Laboratory data

compound & method & conventional cell volume \\
\hline
SiO2 (stishovite, P42/mnm, 6 atoms per cell) & experiment & 46.6 Å³, or 7.77 Å³ per atom \\
K2Sr3Mn2P6O21 (P21, Z = 2, 293 K, diffraction) & experiment & 969.8 Å³, or 14.26 Å³ per atom \\
ThFe4P12 (filled skutterudite, Im-3, Z = 2) & experiment & 474.5 Å³, or 13.96 Å³ per atom \\
ZrO2 (cubic, Fm-3m, Z = 4, high-temperature phase) & experiment & 131.9 Å³, or 10.99 Å³ per atom \\
Ni3In7 (Im-3m, 40 atoms per cell, single crystal, 295 K, single-crystal X-ray diffraction) & experiment & 775.6 Å³, or 19.39 Å³ per atom \\
V2Zn3O8 (Cmce, 52 atoms per cell, single crystal, single-crystal X-ray diffraction) & experiment & 579.1 Å³, or 11.14 Å³ per atom \\
SrAl4 (I4/mmm, Z = 2, single crystal, single-crystal X-ray diffraction) & experiment & 221.5 Å³, or 22.15 Å³ per atom \\
Eu2SiO4 (Pnma, 28 atoms per cell, diffraction) & experiment & 394.9 Å³, or 14.10 Å³ per atom \\
BaBAsF10 (Pnma, Z = 4, single crystal, 200 K, single-crystal X-ray diffraction) & experiment & 779.3 Å³, or 14.99 Å³ per atom \\
BaTa2Bi2O9 (I4/mmm, Z = 2, diffraction) & experiment & 394.5 Å³, or 14.09 Å³ per atom \\
NaI (rock-salt (B1), Fm-3m, 8 atoms per cell, 298 K) & experiment & 269.6 Å³, or 33.70 Å³ per atom \\
YbAl3 (Cu3Au type, Pm-3m, Z = 1) & experiment & 74.19 Å³, or 18.55 Å³ per atom \\
CsFeH4Cl3O2 (Pcca, 44 atoms per cell, diffraction) & experiment & 737.6 Å³, or 16.76 Å³ per atom \\
LiPb (Pm-3m, 2 atoms per cell, diffraction) & experiment & 43.69 Å³, or 21.84 Å³ per atom \\
YbSbPd (F-43m, 12 atoms per cell, diffraction) & experiment & 271 Å³, or 22.58 Å³ per atom \\
Li2ZnBr4 (Pnma, 28 atoms per cell, diffraction) & experiment & 694.1 Å³, or 24.79 Å³ per atom \\